Simulation summary

When CFeY2 [Immm, No. 71] (collinear AFM, moments changing sign from one (110) plane to the next) is calculated with AM05, the net magnetic moment μ is 0.00 μ_B/atom.
When VCr2Si [P42/mmc] is calculated with r²SCAN, the net magnetic moment μ is 0.00 μ_B/atom.
We ran r²SCAN on Ge6La2Mn6Sr [I4/mmm, No. 139] and found that its net magnetic moment μ is 0.00 μ_B/atom.
We ran r²SCAN+rVV10 on Br3Cu2Se [C2/m, No. 12] and found that its net magnetic moment μ is 0.09 μ_B/atom.
When CaHf2N4Zr [P2_1/m, No. 11] is calculated with r²SCAN, the net magnetic moment μ is 0.00 μ_B/atom.
When CuSe4Ti2 [Fd-3m, No. 227] is calculated with r²SCAN, the net magnetic moment μ is 0.14 μ_B/atom.
When Cu2MnPd3 [P-3m1, No. 164] is calculated with r²SCAN, the net magnetic moment μ is 0.79 μ_B/atom.
We ran r²SCAN on Cl6LiNaRh [P-31c, No. 163] and found that its net magnetic moment μ is 0.11 μ_B/atom.
We ran r²SCAN on AsGeLa2 [Cmcm, No. 63] and found that its net magnetic moment μ is 0.00 μ_B/atom.
We ran r²SCAN+U on NiMnO2 [Pnnm] and found that its net magnetic moment μ is 0.00 μ_B/atom.
When MnSn2Te4 [C2/m, No. 12] (parallel spin configuration) is calculated with GGA-PBEsol, the net magnetic moment μ is 0.52 μ_B/atom.
When Ba2NiO6Os (P-3m1) is measured, the saturation moment per atom is 0.071 μB (powder, 5 K, SQUID isothermal magnetization). When double perovskite Ba2NiO6Os is calculated with r²SCAN, the net magnetic moment μ is 0.40 μ_B/atom.
When MoFe5 [P-62m] is calculated with GGA-PBEsol, the net magnetic moment μ is 0.16 μ_B/atom.
We ran r²SCAN on B4MnVW2 [Pmm2, No. 25] and found that its net magnetic moment μ is 0.34 μ_B/atom.
We ran r²SCAN+rVV10 on AuCFe2 [C2/m, No. 12] and found that its net magnetic moment μ is 0.93 μ_B/atom.
When MnSe5Ta [P2_1/m, No. 11] ([010] axis strained uniaxially by +0.75%) is calculated with rVV10 (remark: not the ground state), the net magnetic moment μ is 0.52 μ_B/atom.
We ran r²SCAN on AlB2-type B2Ti and found that its net magnetic moment μ is 0.00 μ_B/atom.
When GeMnRh2 (L2_1, Fm-3m) is measured, the saturation moment per atom is 1.07 μB. We ran r²SCAN on GeMnRh2 [P4/mmm, No. 123] and found that its net magnetic moment μ is 1.22 μ_B/atom.
We ran r²SCAN+rVV10 on K4N2Br3 [C2/c] and found that its net magnetic moment μ is 0.11 μ_B/atom.
When In3PtY10 [P6_3/mmc, No. 194] is calculated with r²SCAN, the net magnetic moment μ is 0.16 μ_B/atom.
We ran r²SCAN on Ba6Fe8S15 [I4/m] and found that its net magnetic moment μ is 0.00 μ_B/atom.
When SrCl2 [P42/mnm] is calculated with r²SCAN, the net magnetic moment μ is 0.00 μ_B/atom.
When GeIn2Te4 [I-4, No. 82] is calculated with r²SCAN+rVV10, the net magnetic moment μ is 0.00 μ_B/atom.
We ran r²SCAN on alpha-ThSi2-type AmSi2 and found that its net magnetic moment μ is 0.00 μ_B/atom.
When C3NSc2Ta2 [I4/mmm, No. 139] is calculated with r²SCAN, the net magnetic moment μ is 0.00 μ_B/atom.
When CHf3N3V [I4mm, No. 107] is calculated with TPSS (remark: not the ground state), the net magnetic moment μ is 0.24 μ_B/atom.
When Co4In6Sr [Fmm2, No. 42] is calculated with r²SCAN, the net magnetic moment μ is 0.55 μ_B/atom.
We ran SOGGA11-X on EuFMnSb [Pmmn, No. 59] (under 3 GPa pressure) and found that its net magnetic moment μ is 0.00 μ_B/atom.
We ran r²SCAN on Sc2HfRh [P4/mmm] and found that its net magnetic moment μ is 0.00 μ_B/atom.
When NiPdPt8 [P4/m, No. 83] is calculated with WC, the net magnetic moment μ is 0.16 μ_B/atom.
We ran r²SCAN+U on Bi2MnCrO6 [P1] and found that its net magnetic moment μ is 0.70 μ_B/atom.
When Fe7Hf2 [C2/m, No. 12] is calculated with GGA-PBEsol, the net magnetic moment μ is 1.48 μ_B/atom.